DFT results

CaF2-type CoSi$_{2}$ / DFT-r2SCAN / volume: 12.5 Å³ per atom [measured: volume = 12.87 Å³/atom (diffraction)]
AuIn$_{6}$Bi$_{2}$ (P2/m) / r²SCAN+rVV10 / energy of formation: -0.04 eV per atom
Ba$_{2}$CoF$_{6}$ (P-1) / r²SCAN+U / elastic constant (C11): 104 GPa / elastic constant (C12): 54.9 GPa / elastic constant (C13): 55.2 GPa / elastic constant (C22): 104 GPa / elastic constant (C23): 55.2 GPa / elastic constant (C33): 93.1 GPa
ZnInGaTe$_{4}$ (I-4) / r²SCAN+rVV10 and r²SCAN (remark: signs depend on the cell's orientation) / piezoelectric stress coefficient (e14): 0.11 C/m² / piezoelectric stress coefficient (e15): 0.04 C/m² / piezoelectric stress coefficient (e31): 0.01 C/m² / piezoelectric stress coefficient (e36): 0.09 C/m²
La$_{2}$Pd$_{3}$SnGe$_{4}$ (P-4m2) / DFT-r2SCAN / states at the Fermi level: 0.29 per eV per atom
Ta$_{2}$VO$_{6}$ (C2/m), 300 K / r²SCAN+U / median free path (heat carriers): 26 nm / median speed (heat carriers): 2.8 km/s / median lifetime (heat carriers): 8.1 ps
tetragonal IrK₂Cl₄F₂ (#139) / r²SCAN shifted to the HSE06 gap / refractive index at 589 nm (across c): 1.88 / refractive index at 589 nm (along c): 1.73
Ag$_{0.25}$Cu$_{1.75}$CdGeS$_{4}$ (Pmn2$_{1}$), substitutionally disordered alloy / DFT-r2SCAN / volume: 20.2 Å³ per atom